Simulation summary

At the r2SCAN+U shifted to the HSE06 gap level, MnSnF4 (P-1, no. 2) shows a long-wavelength refractive index of 1.73, an electronic dielectric constant of 3.00, a real refractive index (589 nm) of 1.77, a Δn(λ → ∞) of 0.058, a birefringence at 589 nm of 0.070 and a reciprocal dispersive power of 27. According to r²SCAN, MgPd9In2 (P4/mmm, no. 123) has an absorptive part ε2 of the interband dielectric function averaged from 800 to 2500 nm of 34. At the r²SCAN level, LuPd2Ge (Pnma) shows an absorptive part ε2 of the interband dielectric function averaged from 800 to 2500 nm of 30. At the r²SCAN level, ordered Ca3Mg0.5Zn0.5 (I4/mmm, no. 139) shows a shortest Ca–Mg distance of 3.31 Å, a shortest Ca–Zn distance of 3.31 Å and a shortest Ca–Ca bond length of 3.73 Å. According to HSE06 with spin–orbit coupling, free holes in ordered CaTe0.8S0.2 (Immm, no. 71) has a maximum PF/τ at room temperature with a Seebeck coefficient of at least 100 μV/K in magnitude of 2.6 ×10¹⁰ W/(m K² s) and a maximum PF/τ at 600 K with a Seebeck coefficient of at least 100 μV/K in magnitude of 8.9 ×10¹⁰ W/(m K² s). According to r²SCAN, Cd3Mg2S4Se (Imm2, no. 44) has a calculated smallest direct gap of 1.339 eV. At the r2SCAN+rVV10 level, boron sodium oxide glass (B0.7Na0.3O1.2) (remark: a learned potential made the glass) shows a ⟨Z*⟩ of B of 2.12 e, a ⟨Z*⟩ of Na of 1.09 e and a ⟨Z*⟩ of O of -1.51 e. At the r2SCAN+rVV10 level, Ba2CuHfS5 (Cmc2_1, no. 36) shows a Ba 5d partial density of states at the Fermi level per eV per Ba atom of 0.046, a Cu 3d partial density of states at the Fermi level per eV per Cu atom of 0.90, a Hf 5d partial density of states at the Fermi level per eV per Hf atom of 0.065 and a S 3p partial density of states at the Fermi level per eV per S atom of 0.42. According to r2SCAN+rVV10, the (10-10) facet of ZnTe (P6_422, no. 181) has a specific surface energy of 0.41 J m⁻². Experiment gives ZnTe (F-43m) a surface energy of 0.56 J/m² ((110) face, fracture energy, fracture experiments). According to r²SCAN, Zr3IrPd (Cmcm, no. 63) has a Vzz(Pd) of -5.53 ×10²¹ V/m², a quadrupole asymmetry parameter for palladium of 0.06, a Pd quadrupolar coupling magnitude of 88.3 MHz and a max. NQR freq. (Pd) of 26.5 MHz. According to PBEsol, ThOsH6 (R-3m, no. 166) has a static k value of 42.4. According to r2SCAN+rVV10 shifted to the HSE06 gap, Cr2SeSCl2 (Pmm2, no. 25) has a refractive index along the a axis at 589 nm of 2.89, a b-axis refractive index at 589 nm of 2.41 and a nc(589 nm) of 2.60. According to r2SCAN+U, MnGe2O6 (P42/mnm) has a calculated band gap of 1.35 eV. At the r²SCAN level, the (104) facet of Sc4RuPt3 (P4/mmm, no. 123) (terminated by Sc4RuPt3 over Sc4RuPt3) shows a directionally averaged tensile surface stress of 2.4 N/m. According to OFR2, MnRhCoGa (F-43m) has a DOS near EF (about ±0.4 eV) of 0.569 states/eV per atom, a spin polarization near EF of 59.48 % and a largest atomic spin magnetic moment of 3.108 Bohr magnetons. According to optB88-vdW+SOC, Cu3Mn (R-3m, no. 166) (remark: not the ground state) has a net magnetization of 0.91 μB per atom. According to r²SCAN, CaPtGeO6 (P-31c) (at 600 K) has a lattice thermal conductivity κL of 4.5 W/m·K, a lattice thermal conductivity κ_pure of isotopically pure material of 4.5 W/m·K, a lattice thermal conductivity at a crystallite size of 100 nm of 3.6 W/m·K, a thermal diffusivity of the lattice of 1.5 mm²/s, a CV per unit volume of 3.07 MJ/(m³ K) and a heat-capacity-weighted anharmonic phonon linewidth as a percentage of frequency of 3.0. According to r²SCAN, the (0001) facet of C14 TiMn2 (terminated by a half-occupied layer of Mn over Ti) has a magnetic moment within the atomic spheres of the uppermost Mn atoms of 4.02 Bohr magnetons and a magnetic moment within the atomic spheres of the uppermost Ti atoms of 1.17 Bohr magnetons. According to HSE06 with spin–orbit coupling, IrSbSe4 (C2/m, no. 12) has an undoped thermopower at 600 K with ∇T along the direction of best electrical conduction of 436 μV/K, an undoped thermopower at 900 K with ∇T along the direction of best electrical conduction of 263 μV/K, a zero-doping Seebeck coefficient at 600 K in the second most conductive principal direction of -37 μV/K, a zero-doping Seebeck coefficient at 900 K in the second most conductive principal direction of -172 μV/K, an intrinsic S at T = 600 K along the principal axis with the smallest σ of -417 μV/K and an intrinsic S at T = 900 K along the principal axis with the smallest σ of 59 μV/K. At the r²SCAN level, FePtNi (I4mm) (+1.6% biaxial strain in the (110) plane) shows a minimum optical phonon frequency ω_min at the Γ point (imaginary modes negative) of 113.3 cm⁻¹. According to r2SCAN with HSE06 band edges, the point defect W_Ta in sulvanite-type Cu3TaS4 (in the growth limit that most favours this defect) has a formation energy E_f of the defect with charge +1 for a Fermi level at the top of the valence band of -0.87 eV, a formation energy E_f of the defect with charge 0 for a Fermi level at the top of the valence band of 0.96 eV and a formation energy E_f of the defect with charge -1 for a Fermi level at the top of the valence band of 3.61 eV. According to r2SCAN+rVV10, PtS2O6F2 (P-3, no. 147) has an avg. on-site spring constant k of Pt of 196 N/m, an avg. on-site spring constant k of S of 1234 N/m, an avg. on-site spring constant k of O of 383 N/m and an avg. on-site spring constant k of F of 218 N/m. According to r²SCAN, Ti2CoPdCu2Al2 (P-4m2, no. 115) has a plasma frequency ωp of 2.18 eV, a root-mean-square Fermi velocity of 2.37 ×10⁵ m/s, a λ × ρ0 of 28.3 ×10⁻¹⁶ Ω m², a minimum plasma energy ħω_p of 2.10 eV, a Drude plasma energy (maximum over directions) of 2.34 eV and a resistivity scaling figure of merit ρλ for the best axis of 25.1 ×10⁻¹⁶ Ω m². According to LDA, β-As2Te3 (R-3m, no. 166) (+0.8% (0001) biaxial strain) has an average volume per atom of 26.7 A^3/atom. When unstrained As2Te3 (C2/m) is measured, the volume is 28.35 Å³/atom (300 K, diffraction).